Formula & Symmetry & System & Functional & Remark & Result & expt. \\
\hline
Hg8SeTe7 & P-42m & - & DFT (LDA) & doubtful: it includes the strain energy of another functional's geometry & E_form -0.15 eV atom⁻¹ & - \\
manganese iridium sulfide (Mn2IrS4) & P4122, #91 & - & DFT (r2SCAN) & With all its spins parallel, the crystal lies 46 meV per spin above this order in r2SCAN, which is far more than in the model. So its spins don't follow the model, and none of these values can be relied on & Weiss temperature -178 K & - \\
lanthanum telluride (La2Te3) & Fddd, #70 & - & DFT-PBEsol & - & computed band-gap energy 1.05 eV & La2Te3 (I-43d): band gap 1.4 eV \\
Ca1 Cr2 O14 P4 & P1, #1 & - & r2SCAN+U & - & elastic stiffness constant C44 46.9 GPa; elastic stiffness constant C55 66.5 GPa; elastic stiffness constant C66 40.8 GPa; elastic stiffness constant C14 -4.2 GPa; elastic stiffness constant C15 1.7 GPa; elastic stiffness constant C16 7.7 GPa & - \\
C10H20MoN2O2 & P-1, #2 & - & r2SCAN+rVV10 & - & energy above hull (E_hull) 113 meV atom⁻¹; cohesive energy per atom 4.43 eV atom⁻¹; mass per unit volume 1.73 g/cc & - \\
tantalum niobium silicide (Ta2NbSi2) & P4/mbm, #127 & - & DFT-PBEsol & - & bulk resistivity at room temperature 44.9 uOhm cm & - \\
Au2 Br1 I1 & P42cm, #101 & - & LC-ωPBE & - & computed E_g (direct) 7.072 eV & - \\
rhombohedral BiFeO3 & R3c & - & PBEsol, Reuss's bound, as under hydrostatic pressure & - & compression modulus 108 GPa & bulk modulus 100 GPa (powder, synchrotron XRD in a diamond anvil cell at room temperature) \\
yttrium cobalt titanium iodide (YCoTiI7) & C2/m, #12 & - & r2SCAN+U+rVV10 & - & cell volume per atom 35.5 Å³ per atom & - \\
Al1 B2 Ga1 N4 & R3m, #160 & at 6 GPa & LAK & - & computed E_g (direct) 4.537 eV & - \\
strontium yttrium ruthenium germanide (SrYRu2Ge2) & P4mm, #99 & on the lattice of SrCaRu2Ge2 & LAK & - & DOS within ~0.2 eV of E_F 0.616 states/eV per atom & - \\
calcium magnesium phosphide (CaMg5P4) & P-3m1, #164 & at 300 K & DFT (r2SCAN) & - & lattice thermal conductivity (κ_l) along [100] 3.1 W/(m K); κ_lat (b axis) 3.1 W/(m K); κ_L along c 2.8 W/(m K) & - \\
wurtzite ZnO & P63mc & (21-30) surface, ending in ZnO over ZnO & DFT (r2SCAN) & - & surface energy γ 1.18 J/m^2 & - \\
N1 Sb2 Ti4 & Pbam, #55 & - & DFT (r2SCAN) & - & Bader volume averaged over Ti sites 11.7 Å³; Bader volume averaged over Sb sites 29.3 Å³; Bader volume averaged over N sites 12.9 Å³ & - \\
As4 Br2 Cl4 F7 K3 O1 & P1, #1 & - & hybrid DFT (HSE06) & - & static relative permittivity 10.1 & - \\
C28H16Cu2FeN12 & P-1 & P on N's site, site 2i at 0.12 0.09 0.86, in equilibrium with the phases into which the crystal would decompose & r2SCAN+rVV10 with HSE06 band edges & - & defect formation energy with E_F halfway between the VBM and CBM 2.31 eV & - \\
Co-Li compound Co5Li & P4/mmm, #123 & - & DFT (r2SCAN) & - & lowest zone-centre optic mode frequency (negative when imaginary) 97.50 1/cm & - \\
trigonal ZrTe2(0001)/rhombohedral Al2O3(0001) & - & - & r2SCAN+rVV10 & this method failed a lab check: work of separation & work of separation W_sep 0.392 J/m^2 & - \\
Co-Pt-Ni-Al compound Co2PtNiAl2 & P4mm, #99 & - & BEEF-vdW & - & lowest zone-centre optic mode frequency (negative when imaginary) 105.6 1/cm & - \\
Hf-Fe-Ir compound Hf5Fe4Ir & P4/mmm, #123 & - & DFT (r2SCAN) & - & worst-axis ρ_0λ 23.0 ×10⁻¹⁶ Ω m² & - \\
Ni-Zn-Ga compound Ni2ZnGa4 & R-3m, #166 & - & DFT (r2SCAN) & - & DOS(E_F) 0.40 per eV per atom & - \\
Mn1 O6 Sn1 Te1 & P321, #150 & - & hybrid DFT (HSE06) & - & computed band-gap energy 2.22 eV & - \\
Ca-Pt-Zn compound Ca2PtZn2 & C2/c, #15 & - & DFT (r2SCAN) & - & elastic stiffness constant C44 23.8 GPa; elastic stiffness constant C55 44.3 GPa; elastic stiffness constant C66 22.8 GPa; elastic stiffness constant C15 -17.1 GPa; elastic stiffness constant C25 13.9 GPa; elastic stiffness constant C35 -13.9 GPa & - \\
In2 Mo1 O10 Te2 & P21/c, #14 & Te antisite on the In site (Te_In), site 4e at 0.18 0.74 0.13, in the growth that favours it most & r2SCAN+rVV10 with HSE06 band edges & further charges may be stable & formation energy at the VBM for charge state +3 -4.22 eV; formation energy at the VBM for charge state +2 -2.36 eV; formation energy at the VBM for charge state +1 -1.37 eV & - \\
yttrium selenide (Y2Se) & Cmcm, #63 & - & r2SCAN+rVV10 & - & computed band-gap energy 0.00 eV & - \\
Y-Pd-Sn compound YPd2Sn & Pna21, #33 & - & DFT (r2SCAN) & - & highest Γ-point phonon frequency without LO–TO splitting 231 1/cm; lowest optic-mode frequency ω_opt,min 38 1/cm; in-phase vibration frequency of Y and its periodic replicas 112.4 1/cm & - \\
magnesium cadmium oxide (Mg2CdO3) & Immm, #71 & - & Hartree-Fock & - & computed band-gap energy 11.71 eV & - \\
Cl8 Cs3 I4 K1 Te2 & P-4m2, #115 & - & RS-DDH & - & computed band-gap energy 3.32 eV & - \\
Ag2 Au1 Sb1 Te4 & P2/m, #10 & - & r2SCAN+rVV10 & - & Ag 4d partial density of states at the Fermi level per eV per Ag atom 0.097; Au 5d partial density of states at the Fermi level per eV per Au atom 0.17; Sb 5s partial density of states at the Fermi level per eV per Sb atom 0.11; Sb 5p partial density of states at the Fermi level per eV per Sb atom 0.11; Te 5s partial density of states at the Fermi level per eV per Te atom 0.011; Te 5p partial density of states at the Fermi level per eV per Te atom 0.48 & - \\
Ge1 Si5 & P-3m1, #164 & +1% uniaxial strain along [0001] & DFT (LDA) & doubtful: the gap is so narrow that the bands may be inverted & electron effective mass 0.27 m_0 & - \\
Al2 Bi1 O8 Sb1 & Cmmm, #65 & - & MACE-MPA-0 (machine-learned potential) & - & cell volume per atom 11.1 Å³ per atom & - \\
Pt2 Se3 Te3 V1 & P3m1, #156 & - & HSE06+D3(BJ) & - & total magnetic moment per atom 0.19 μ_B/atom & - \\